{"formula": "Ag1 I6 K5", "sg": "C2/m", "xc": "r2SCAN+rVV10", "EFG V_zz (Ag) [×10²¹ V/m²]": -0.86, "electric field gradient asymmetry η at the silver nucleus": 0.09}
{"formula": "tetragonal SrMoO4", "xc": "vdW-DF-cx", "sound velocity, longitudinal [km s⁻¹]": 4.98, "shear wave velocity [km s⁻¹]": 2.70, "Debye temp. [K]": 366, "experiment": "longitudinal speed of sound 5.106 km/s (298 K, Hill average from single-crystal elastic constants, ultrasonic pulse), transverse speed of sound 2.712 km/s (Hill average from single-crystal elastic constants, ultrasonic pulse), Debye temperature 373 K (calorimetric, relaxation calorimetry)"}
{"formula": "Ag1 Pu1 S3 Sr1", "sg": "Cmcm", "xc": "r2SCAN meta-GGA", "crystal binding energy relative to isolated atoms [eV/atom]": 4.53, "theoretical density [g/cm³]": 6.20, "formation enthalpy with spin-orbit coupling [eV/atom]": -1.721}
{"formula": "Ga4N3As", "sg": "P3m1", "case": "+1.5% uniaxial strain along [1-100]", "xc": "r2SCAN+SOC", "cell volume per atom [Å^3/atom]": 13.9}
{"formula": "ScTi4N5", "sg": "Immm", "case": "(010) surface, ending in ScTi4N5 over ScTi4N5", "xc": "r2SCAN meta-GGA", "vertical relaxation of surface nitrogen (negative towards the centre of the slab) [Å]": 0.03, "vertical relaxation of surface scandium (negative towards the centre of the slab) [Å]": 0.04, "vertical relaxation of surface titanium (negative towards the centre of the slab) [Å]": -0.14}
{"formula": "Au3 In2", "sg": "P-3m1", "xc": "r2SCAN meta-GGA", "ω_p [eV]": 6.92, "Fermi-surface rms average of v_F [×10⁵ m/s]": 12.1, "λ × ρ_0 [×10⁻¹⁶ Ω m²]": 12.7, "smallest intraband plasma frequency [eV]": 6.31, "highest plasma frequency ω_p in any direction [eV]": 7.20, "resistivity–mean free path product along the best axis [×10⁻¹⁶ Ω m²]": 11.8}
{"formula": "La3 S1 Sb2 (10-10) surface", "sg": "P-3m1", "case": "15.3-Å-thick slab", "xc": "r2SCAN meta-GGA", "computed band-gap energy [eV]": 0.00}
{"formula": "Na(110) bonded to Ta-terminated TaN(0001) (ε-TaN structure)", "xc": "r2SCAN+rVV10", "ideal work of separation [J/m2]": 1.83, "min(W_sep, 2γ_metal) [J/m2]": 0.53, "contact angle [degrees]": 0, "interface distance d_int [Å]": 2.45}
{"formula": "Am1 Br6 Li3", "sg": "C2", "xc": "r2SCAN+rVV10", "cell volume per atom [Å^3/atom]": 26.2}
{"formula": "Zr3NiPt2ZnAl2", "sg": "Amm2", "case": "(131) surface, ending in 2 Pt over 2 Zr", "xc": "r2SCAN meta-GGA", "electron work function [eV]": 4.16}
{"formula": "Cl6 Cs2 K1 Rh1 (110) surface", "sg": "Fm-3m", "case": "14.9-Å-thick slab", "xc": "r2SCAN meta-GGA", "E_vac − E_CBM [eV]": 4.00}
{"formula": "Ba3In4O9", "sg": "R32", "xc": "r2SCAN0", "cell volume per atom [Å^3/atom]": 15.1}